When HfMo2 [Fd-3m] is calculated with r²SCANh, the lattice constant a is 7.534 Å. Experiment gives it a = 7.56 Å (C15 Cu2Mg type). We ran r2SCAN meta-GGA on MnFeCo2Ni4 [Pmm2] and found that its lattice constant a is 3.512 Å, its lattice constant b is 3.567 Å, its lattice constant c is 7.075 Å, its density is 8.682 g/cm³, its mean distance to the nearest neighbour is 2.477 Å and its shortest distance from Mn to its first shell of neighbours is 2.503 Å. When B2 CoAl [Pm-3m] is calculated with r2SCAN meta-GGA, the lattice constant a is 2.834 Å. In the lab, it shows a = 2.86 Å. We ran r2SCAN meta-GGA on In substituting for Sn in Zr6IrSn2 [P-62m] (1 in 6) and found that its lattice constant a is 8.056 Å, its lattice constant c is 3.530 Å, its mean distance from the doped site to its 9 nearest neighbours is 3.069 Å and its change in volume per atom is 0.125 %.